| crystal | space group | case | theory | remark | result | experimental value |
|---|---|---|---|---|---|---|
| intermetallic AgCuGa<sub>2</sub> | I4/mmm | - | PBEsol | - | ΔE<sub>f</sub> 0.02 eV/atom | - |
| intermetallic LaPdZnGa<sub>2</sub> | I-4m2 | - | HSE06 | doubtful: it includes the strain energy of another functional's geometry | ΔE<sub>f</sub> -0.75 eV/atom | - |
| rutile TiO<sub>2</sub> | - | vacancy-mediated Ge diffusion on the Ti sublattice, charge state -4 | RPA+ on HSE06's orbitals | this method missed its lab check | E<sub>mig</sub> for diffusion along [0 0 1] 1.78 eV | - |
| BiSn<sub>3</sub>In<sub>2</sub>Au<sub>4</sub>Sb<sub>2</sub> | I-42m | - | MACE-MPA-0 (machine-learned potential) | - | volume per atom 26.5 A^3/atom | - |
| zirconium ruthenium indium boride (Zr<sub>2</sub>Ru<sub>5</sub>InB<sub>2</sub>) | P4/mbm | - | r2SCAN | - | plasma energy 3.29 eV; v<sub>F</sub>,rms 3.02 ×10⁵ m/s; ρ·λ 15.6 ×10⁻¹⁶ Ω m²; lowest plasma frequency ω<sub>p</sub> 2.64 eV; plasma frequency along the direction where it is highest 4.31 eV; best-axis ρλ 9.97 ×10⁻¹⁶ Ω m² | - |
| Tl3Pu2Br8 | C2/m | - | r2SCAN+rVV10 | - | absolute value of the spin moment μ<sub>S</sub> at the Pu site (SOC included) 4.99 μB; net spin magnetisation including spin-orbit coupling 10.71 μB per formula unit | - |
| gallium aluminum nitride (GaAl<sub>3</sub>N<sub>4</sub>) | P-43m | at 600 K | r2SCAN | - | 50% thermal conductivity accumulation frequency 142 cm-1; 90% thermal conductivity accumulation frequency 348 cm-1 | - |
| gallium tin oxide (Ga<sub>4</sub>SnO<sub>7</sub>) | Pmn2<sub>1</sub> | point defect Ga<sub>Sn</sub> | HSE06 | - | (1+/0) charge transition level above the VBM 2.24 eV; donor ionization energy (1+/0) 1.66 eV; acceptor ionization energy (0/1-) 2.56 eV; (0/1-) charge transition level below the CBM 1.35 eV | - |
| ScSiO | R-3m | - | HSE06 | doubtful: it includes the strain energy of another functional's geometry | ΔE<sub>f</sub> -2.20 eV/atom | - |
| potassium barium antimonide (K<sub>2</sub>BaSb<sub>2</sub>) | R-3m | - | HSE06+D3 | - | calculated E<sub>g</sub>^dir 0.34 eV; calculated SOC-corrected band gap 0.12 eV; density 4.34 g/cm^3; energy relative to competing phases 66 meV per atom | - |
| SrMg2As2 | P-3m1 | - | r2SCAN+rVV10 | - | per-axis rms displacement of Sr atoms from equilibrium at 298 K 0.092 Å; per-axis rms displacement of Mg atoms from equilibrium at 298 K 0.096 Å; per-axis rms displacement of As atoms from equilibrium at 298 K 0.084 Å | - |
| Zr3Fe3NiGe2 | P-62m | - | r2SCAN+SOC | - | magnetocrystalline anisotropy coefficient -0.24 MJ/m³; magnetocrystalline anisotropy energy -0.053 meV per magnetic atom; spin-only magnetisation 0.59 T | - |
| C<sub>8</sub>H<sub>9</sub>F<sub>8</sub>N<sub>4</sub>NiP | P4/nmm | - | r2SCAN+rVV10 | - | maximum sphere-projected spin moment 1.65 μB | - |
| Pr2NiO4 | P42/ncm | - | r2SCAN+U | - | total moment (4f moments not included) 0.00 μB per formula unit | - |
| barium rhodium iridium germanide (BaRhIrGe<sub>2</sub>) | I-4m2 | - | r2SCAN | - | incompressibility 74 GPa | - |
| C<sub>6</sub>H<sub>4</sub>Ag<sub>2</sub>N<sub>8</sub> | Pna2<sub>1</sub> | point defect O<sub>N</sub>, site 4a at 0.15 0.28 0.47 | HSE06 | - | (1+/0) charge transition level above the VBM 1.45 eV; donor ionization energy (1+/0) 1.40 eV; acceptor ionization energy (0/1-) 1.80 eV; (0/1-) charge transition level below the CBM 1.04 eV | - |
| intermetallic FeCo<sub>5</sub>Al<sub>6</sub> | Cmmm | - | r2SCAN | - | magnetic moment per atom 0.01 Bohr magnetons per atom | - |
| intermetallic CoNi<sub>2</sub>Al | P4/mmm | - | PBEsol | - | magnetic moment per atom 0.44 Bohr magnetons per atom | - |
| lithium cerium scandium selenide (Li<sub>4</sub>CeSc<sub>3</sub>Se<sub>8</sub>) | R-3m | - | r2SCAN | - | E(VB) − E(VB−1) in the spin channel of the valence-band maximum 1.49 eV; energy distance to the opposite-spin VBM 1.47 eV | - |
| Ag<sub>3</sub>AsS<sub>4</sub> | Pmn2<sub>1</sub> | - | r2SCAN+SOC | The undoped crystal's own electrons and holes change the coefficient by 10 μV/K or more up to 10¹⁹ per cm³ at 900 K, and the second set's often at heavier doping and lower temperature too. Those values hang on the gap, and on giving electrons and holes the same relaxation time. r2SCAN usually makes a gap too narrow. HSE06 gives these bands a gap of 1.56 eV | thermopower S (undoped, a direction, 600 K) -359 μV/K; thermopower S (undoped, a direction, 900 K) -264 μV/K; S<sub>b</sub> (undoped, 600 K) -592 μV/K; S<sub>b</sub> (undoped, 900 K) -399 μV/K; intrinsic c-axis thermopower at 600 K -610 μV/K; intrinsic c-axis thermopower at 900 K -400 μV/K | - |
| C<sub>10</sub>H<sub>6</sub>O<sub>6</sub> | C2/c | at 1 GPa | r2SCAN+D3(BJ) | doubtful: two programs disagree under rVV10 | length of lattice vector a 12.63 Å; lattice constant b 6.526 Å; lattice parameter c 9.946 Å; d<sub>min</sub>(H–first shell) 1.012 Å; change in cell volume -5.814 % | C10H6O6 (C2/c): a = 13.226, b = 6.747, c = 10.358 Å (296 K, X-ray diffraction, on the paper's own axes) |
| thallium bromide (TlBr<sub>2</sub>) | I4<sub>1</sub>/a | - | HSE06 | - | calculated band gap E<sub>g</sub> 2.38 eV | - |
| C<sub>13</sub>H<sub>13</sub>N<sub>3</sub>O<sub>2</sub> | P2<sub>1</sub> | - | r2SCAN+rVV10 | - | energy above the ground-state hull 164 meV per atom; cohesive energy (E<sub>coh</sub>) 5.05 eV/atom; density 1.36 g/cm^3 | - |
| VCo2Zn | P4/mmm | - | WC | - | ΔE<sub>f</sub> -0.14 eV/atom | - |
| intermetallic YCoRu<sub>2</sub>Ga<sub>4</sub> | R-3m | - | r2SCAN | - | density of states at the Fermi level 0.49 per eV per atom | - |
| YZrSn | P4/nmm | - | r2SCAN | - | Y-4d N(E<sub>F</sub>) per eV per Y atom 0.61; Zr-4d N(E<sub>F</sub>) per eV per Zr atom 0.95; Sn-5s N(E<sub>F</sub>) per eV per Sn atom 0.006; Sn-5p N(E<sub>F</sub>) per eV per Sn atom 0.17 | - |
| trigonal Pr<sub>2</sub>O<sub>3</sub>(0001)/HgCdTe<sub>2</sub>(001) [zincblende (100)] interface | - | - | r2SCAN+rVV10 with HSE06 band edges | 4f levels left out | ΔE<sub>v</sub> (Pr<sub>2</sub>O<sub>3</sub> relative to HgCdTe<sub>2</sub>) -1.98 eV; ΔE<sub>c</sub> (Pr<sub>2</sub>O<sub>3</sub> relative to HgCdTe<sub>2</sub>) 2.78 eV | - |
| glassy Hf<sub>25</sub>Si<sub>13.5</sub>O<sub>30.8</sub>N<sub>30.8</sub> | - | - | r2SCAN+rVV10 | a learned potential made the glass; this method failed its lab check; its conductivities tend to be low | κ<sub>AF</sub> at 600 K 0.838 W m-1 K-1 | - |
| Ta5Mo | P2/m | - | r2SCAN | - | Fermi-level density of states g(E<sub>F</sub>) in the presence of SOC 1.03 per eV per atom | - |
| AgZrO<sub>5</sub>As | C2/c | (100) surface, terminated by O over O and AgZrOAs | r2SCAN | - | outward relaxation of surface O atoms relative to the slab center 0.05 Å | - |
| europium bismuth hafnium oxide (Eu<sub>3</sub>BiHf<sub>4</sub>O<sub>14</sub>) | R-3m | - | r2SCAN | - | energy above the ground-state hull 13 meV per atom; cohesive energy (E<sub>coh</sub>) 6.68 eV/atom; density 8.95 g/cm^3; formation energy with SOC -3.302 eV/atom | - |
| intermetallic Mo<sub>4</sub>WAl | C2/m | -2% biaxial strain in the (001) plane | r2SCAN | - | length of lattice vector a 9.695 Å; lattice constant b 3.083 Å; lattice parameter c 6.399 Å; density 10.86 g/cm^3; mean NN distance 2.663 Å; d<sub>min</sub>(Mo–first shell) 2.644 Å | - |